compound, space group, case, expt., theory, remark, result
TaRh3Al2, P4/mmm, -, -, r2SCAN, -, "plasma frequency 5.4 eV; vF,rms 0.73 ×10⁶ m/s; logarithmic average phonon frequency ω_log 13 meV; coupling-weighted RMS phonon energy 16 meV; product λ⟨ω²⟩ of electron-phonon coupling strength and mean-square phonon energy 85 meV²; λ-weighted median phonon energy 12 meV"
La4InGa3, R-3m, -, -, r2SCAN, -, ωp 3.39 eV; rms Fermi velocity ⟨v_F²⟩^(1/2) 5.23 ×10⁵ m/s; ρ0λ product 26.4 ×10⁻¹⁶ Ω m²; lowest free-carrier plasma energy 3.28 eV; largest principal plasma frequency 3.45 eV; ρλ along the most favorable axis 25.4 ×10⁻¹⁶ Ω m²
Y3Au2Ga, P4/mmm, "+1.5% uniaxial strain along [100], other dimensions held", -, r2SCAN, -, lowest optical phonon frequency at Γ (imaginary shown as negative) 43.08 1/cm
Au2Si, Cmc21, -, -, r2SCAN, -, average volume per atom 18.4 Å^3/atom
BiIn2GaS6, P21/m, "Sn on Bi's site, in the growth that favours it most", -, r2SCAN+rVV10 with HSE06 band edges, -, formation energy for EF in the middle of the band gap 0.45 eV
MgZr2Au3, P4/mmm, -, -, r2SCAN-L, -, density of states N(E) averaged over approximately EF ± 0.2 eV 0.747 states/eV per atom
TaZrCGe, P-6m2, -, -, PBEsol, -, bulk modulus K 190 GPa
SnCd4Se5, I-4, +3% biaxial strain in the (001) plane, -, LDA, -, E_strained − E_unstrained 4.794 meV per atom; average in-plane stress (σxx + σyy)/2 (tensile > 0) 0.851 GPa
ZrTi5, Cmmm, -, -, r2SCAN, -, EFG Vzz (Zr) -0.75 ×10²¹ V/m²; Zr quadrupolar asymmetry parameter ηQ 0.80; unsigned quadrupole coupling constant (QCC) of Zr 3.20 MHz; highest Zr NQR frequency 0.876 MHz
Sc3RhGa3Si2, P-62m, -, -, r2SCAN, -, shortest Ga–Si distance 2.53 Å; shortest Rh–Ga distance 2.58 Å; shortest Sc–Rh distance 2.74 Å
RaBi2O4, C2/m, -, -, r2SCAN+rVV10, -, mean atoms-in-molecules (AIM) charge on Ra 1.64 e; mean atoms-in-molecules (AIM) charge on Bi 1.75 e; mean atoms-in-molecules (AIM) charge on O -1.28 e
Pd6ZnIn, P4/mmm, -, -, r2SCAN, -, mean atoms-in-molecules (AIM) charge on Pd -0.24 e; mean atoms-in-molecules (AIM) charge on Zn 0.57 e; mean atoms-in-molecules (AIM) charge on In 0.86 e
CsHg2InTe4, I222, -, -, TM, -, formation energy per atom -0.42 eV atom⁻¹
Sn4As6P, Cc, -, -, r2SCAN+rVV10, -, "Sn 5s electron count per atom (filled states) 1.5; tin 5s band centre (filled states only, Fermi level at zero) -7.52 eV; Sn 5p electron count per atom (filled states) 2.2; tin 5p band centre (filled states only, Fermi level at zero) -4.31 eV; As 4s electron count per atom (filled states) 1.7; arsenic 4s band centre (filled states only, Fermi level at zero) -10.98 eV"
LiCa4B3N6, Im-3m, -, -, r2SCAN, -, K/G 1.74; speed of sound (longitudinal) 7.81 km/s; shear wave velocity 4.45 km/s; vm 4.95 km/s; Debye characteristic temperature 632 K; minimum lattice contribution to the thermal conductivity 1.7 W/mK
Sc6As2SeS3, C2/m, -, -, r2SCAN, -, average interband contribution to Im(ε) in the 800–2500 nm range 12
Ni5Ga3Sn2, Cmcm, -, -, r2SCAN, "metallic, and in good metals electrons carry most of the heat", K/G 2.11; speed of sound (longitudinal) 5.23 km/s; shear wave velocity 2.82 km/s; vm 3.15 km/s; Debye characteristic temperature 388 K; minimum lattice contribution to the thermal conductivity 1.0 W/mK
Sc4C2AsS, P-6m2, -, -, r2SCAN, -, formation energy per atom -1.26 eV atom⁻¹
Ba2NiAs2, C2/m, -, -, r2SCAN+rVV10, -, maximum ρλ over the transport axes 130 ×10⁻¹⁶ Ω m²
FeNiAu2, P4mm, -, -, r2SCAN, -, net magnetization 0.96 μB per atom
TiTaS4, C2/m, -, -, r2SCAN+rVV10, -, Ti-3d N(EF) per eV per Ti atom 0.83; Ta-5d N(EF) per eV per Ta atom 0.77; S-3p N(EF) per eV per S atom 0.13
Sr3NiInO6, P21/c, -, -, HSE06, -, max abs(m) in Ni atomic spheres 0.89 Bohr magnetons
Ga2AlS4, R-3m, -, -, DD-r2SCANH with spin-orbit coupling, -, calculated electronic band gap 2.91 eV
SrSiN2, P2_1/c, -, "band gap = 4.2 eV (powder, diffuse reflectance)", HSE06, -, calculated electronic band gap 4.08 eV
Cu3Ge, I4/mmm, -, -, r2SCAN, -, average volume per atom 12.4 Å^3/atom
Ti7Bi, I4/mmm, -, -, r2SCAN, -, bulk modulus K 107 GPa
KMgBiCl6, P312, -, -, LMBJ, doubtful, effective mass of electrons 2.67 m_e
NH6PO4, I-42d, electrons, -, HSE06 + spin-orbit coupling, -, "S (600 K, doping 1e+18 cm⁻³) -499 uV/K; S (600 K, doping 1e+19 cm⁻³) -303 uV/K; S (600 K, doping 1e+20 cm⁻³) -127 uV/K"
Pb3Sn2S3Se2, R3m, -, -, PBEsol, -, lowest optical phonon frequency at Γ (imaginary shown as negative) 34.42 1/cm
sapphire (Al2O3), -, Zr-for-Al substitution next to a Zr-for-Al substitution, -, HSE06, -, association energy for (Zr_Al–Zr_Al)⁺² from Zr_Al⁺¹ + Zr_Al⁺¹ (> 0 is attractive) -0.31 eV; association energy for (Zr_Al–Zr_Al)⁺¹ from Zr_Al⁰ + Zr_Al⁺¹ (> 0 is attractive) 0.91 eV; association energy for (Zr_Al–Zr_Al)⁰ from Zr_Al⁰ + Zr_Al⁰ (> 0 is attractive) 1.50 eV; association energy for (Zr_Al–Zr_Al)⁻¹ from Zr_Al⁻¹ + Zr_Al⁰ (> 0 is attractive) 2.29 eV; association energy for (Zr_Al–Zr_Al)⁻² from Zr_Al⁻¹ + Zr_Al⁻¹ (> 0 is attractive) 1.93 eV
SrV2O6, C2/m, on the lattice of CaV2O6, -, HSE06, -, calculated electronic band gap 4.54 eV
NiAlSi2P4, I-42m, "double counting: fixed, bands: pbesol, kelvin: 600", -, PBEsol+DMFT at 600 K with a fixed double counting, -, "magnetic-ion character at the poorer band edge in DMFT, set to 0 if gapless or if a wide band determines the gap 0.00 %"